Values from experiment

[experimental] NaV2O5 (Pmmn, along c, 300 K): static permittivity = 7.7